Calculated properties

Ti3Pt2In3 (space group P-62m) was studied in r²SCAN, where its log-log slope of magnetic moment versus volume equals 1.43 and its bulk modulus under hydrostatic loading equals 133 GPa.

Within vdW-DF-cx, α-quartz-type GaAsO4 (space group P3121) is found to have an average volume per atom of 13.7 Å3/atom. As measured, GaAsO4 (P3121) has a volume of 13.61 Å³/atom (173 K, diffraction).

Mn3Cu2CsTe6 (space group C2/m, #12) was studied in r2SCAN+rVV10, where its electric field gradient V_zz at Cs equals 7.14 ×10²¹ V/m², its η of the EFG at Cs equals 0.57, its magnitude of C_Q(Cs) equals 0.593 MHz, its highest zero-field quadrupole resonance frequency of the Cs nuclei equals 0.123 MHz, its electric field gradient V_zz at Cu equals 1.18 ×10²¹ V/m² and its η of the EFG at Cu equals 0.57.

Within PBEsol, Cs2TeI4 (space group I4/mmm) is found to have a lowest Γ-point phonon frequency excluding acoustic modes (imaginary reported as negative) of 13.42 cm⁻¹, a mean electronic dielectric constant ε_∞ of 4.052 and an orientationally averaged refractive index in the long-wavelength limit of 2.013.

Within r²SCAN, Sr5Ge2Bi (space group I4/mcm) is found to have a hyperbolic window width ΔE of 0.00 eV, a chroma √(a*² + b*²) of 4, a color coordinate L* of 73, an a* (+ red, − green) of -4, a yellowness (b*) of 0.0 and a flat-surface solar absorptance of 60 %.

InTl2KCl6 (space group R-3, #148) was studied in r2SCAN+rVV10, where its d_NN(In–Cl) equals 2.52 angstrom, its d_NN(K–Cl) equals 3.02 angstrom and its d_NN(Tl–Cl) equals 3.21 angstrom.

Within HSE06, Ta2Ba2O7 (space group Cmcm, #63) is found to have a calculated energy gap of 4.42 eV.

ZrIrAs (space group P-6m2) was studied in PBEsol, where its lowest Γ-point phonon frequency excluding acoustic modes (imaginary reported as negative) equals 92.86 cm⁻¹.

The 121Sb Mössbauer spectrum of Sb2S3O12 (space group P2_1/c, #14) was studied in r²SCAN, where its average isomer shift relative to InSb equals -9.12 mm/s.

Within r2SCAN+rVV10, tetragonal FeF2 (101) on top of rutile CoF2 (101) is found to have a work of separation of 1.55 J/m², a shortest nearest-neighbour distance across the interface of 2.06 angstrom and an interface dipole Δ of -0.158 eV.

A neutral barium vacancy defect (8-fold site) in Ba5Ge2Bi (space group I4/mcm, #140) (32-atom supercell, referenced to the pure elements) was studied in PBEsol, where its formation energy equals 1.39 eV.

Within r2SCAN+rVV10, SnAsTe3 (space group R3m, #160) is found to have a ΔH_f of -0.10 eV atom⁻¹.

Within PBEsol+DMFT, Al6AgPtRu (space group P4mm, #99) is found to have a largest screened d-shell local moment in the paramagnetic phase of 0.072 μB, a largest unscreened (instantaneous) d-shell local moment of 1.363 μB and a quasiparticle mass enhancement factor m*/m_b of 1.030.

Within r²SCAN, Ni4Fe (space group Immm, #71) is found to have an a of 2.477 angstrom, a lattice constant b of 3.501 angstrom, a c-axis lattice parameter of 12.43 angstrom, a density ρ of 8.954 g/cc and a mean distance to the closest neighbouring atom of 2.456 angstrom. Measurements on Fe0.2Ni0.8 (alloy, fcc, Fm-3m) find a density of 8.65 g/cm³ (298 K).

Within r²SCAN, an Os2RbO6(111) slab (space group Fd-3m, #227) (top layer 3 O, then 3 Os) is found to have a work function Φ of 4.45 eV.

Dion–Jacobson Ta3Sr2RbO10 was studied in r²SCAN, where its mean Rb Bader volume equals 28.3 Å3, its mean Sr Bader volume equals 15.8 Å3, its mean Ta Bader volume equals 9.3 Å3 and its mean O Bader volume equals 14.8 Å3.

CNH6F (space group R3m, #160) was studied in HSE06+D3, where its calculated smallest valence-to-conduction band gap at the same k-point equals 8.477 eV.

Within PBEsol, ZnPdBa (space group P4/nmm, #129) is found to have a bulk modulus of 30 GPa.

NiMg3Ca (space group Cmmm, #65) was studied in r²SCAN (remark: metallic, and in good metals electrons carry most of the heat), where its B/G equals 1.80, its longitudinal wave velocity equals 5.40 km/s, its shear wave velocity equals 3.05 km/s, its Debye sound velocity v_D equals 3.39 km/s, its Debye temperature equals 359 K and its κ_ph,min equals 0.81 W/(m K).

Within r²SCAN, a GaCo5(110) slab (space group C2/m, #12) (top layer Co, then Co, Co, Co and Co and, on the other side, top layer Ga, then Co) is found to have an average surface energy of 2.25 J/m² and an average tensile surface stress (τ_11 + τ_22)/2 of 2.2 N/m.

Within r²SCAN, Ga2IrMgBa (space group P4/mmm, #123) is found to have an interband ε_2 at 3 eV of 18 and an interband ε_2 at 5 eV of 6.5.

Within MACE-MPA-0 (machine-learned potential), D019 SnTi3 (remark: without LO-TO splitting) is found to have a top zone-centre optical mode of 212 cm⁻¹.

Mg4CdZnO6 (space group Pm) was studied in PBEsol, where its calculated energy gap equals 1.71 eV.

Within PET-OMAD-S (machine-learned potential), Cu3Au2 (space group Fdd2, #43) is found to have a Debye temperature Θ_D from the average sound velocity of 197.8 K.

Ba5Mn3O12F (space group P63/m) was studied in r2SCAN+U, where its hydrostatic pressure coefficient of the energy gap equals 6.4 meV/GPa, its calculated ∂E_g/∂(ln V) equals -0.42 eV, its calculated V(∂E_g^dir/∂V) equals -0.39 eV, its log-log slope of magnetic moment versus volume equals 0.13 and its bulk modulus under hydrostatic loading equals 66.0 GPa.

A neutral oxygen vacancy defect (4-fold site) in Mo2FeCsO8 (space group P-3, #147) (36-atom supercell, referenced to the pure elements) was studied in r²SCAN (remark: not the ground state; doubtful), where its formation energy equals 4.47 eV.

Ca2GeSe2S2 (space group Ama2, #40) was studied in full matrix elements in PBEsol, on HSE06's bands, where its electron mobility calculated with full electron–phonon matrix elements equals 48 cm²/Vs and its hole mobility μ_h (full matrix elements) equals 14 cm²/Vs.

Holes in Al2SrS4 (space group Fddd, #70) was studied in HSE06 + SOC, where its S (300 K, doping 1e+18 cm⁻³) equals 609 μV K⁻¹, its S (300 K, doping 1e+19 cm⁻³) equals 411 μV K⁻¹, its S (300 K, doping 1e+20 cm⁻³) equals 223 μV K⁻¹ and its S (300 K, doping 1e+21 cm⁻³) equals 63 μV K⁻¹.

rhombohedral Bi2Se3 (space group R-3m) was studied in r2SCAN + SOC (remark: The undoped crystal's own electrons and holes change the coefficient by 10 μV/K or more up to 10¹⁸ per cm³ at 300 K, up to 10¹⁹ at 600 K and up to 10²⁰ at 900 K, and the second set's often at heavier doping and lower temperature too. Those values, of which some even have their sign reversed, hang on the gap, and on giving electrons and holes the same relaxation time. r2SCAN usually makes a gap too narrow. HSE06 gives these bands a gap of 0.09 eV), where its intrinsic S_aa(300 K) equals -80 μV K⁻¹ and its Seebeck coefficient S_c of the undoped material at 900 K equals 216 μV K⁻¹.

Within r2SCAN+rVV10, orthorhombic NaAlF4 (010) on top of cubic GaP (100) is found to have a work of separation of 0.348 J/m², a shortest nearest-neighbour distance across the interface of 2.23 angstrom and an interface dipole Δ of -1.02 eV.

TaSnAlO6 (space group P-31c, #163) was studied in r²SCAN, where its conduction-band effective mass parallel to the ab plane equals 0.73 m_0 and its electron effective mass along c equals 0.66 m_0.

Within r²SCAN, KNa4GaO4 (space group Pbca) is found to have an energy above the convex hull of 0.0 meV atom⁻¹, a cohesive energy per atom of 3.64 eV atom⁻¹ and a density ρ of 3.04 g/cc.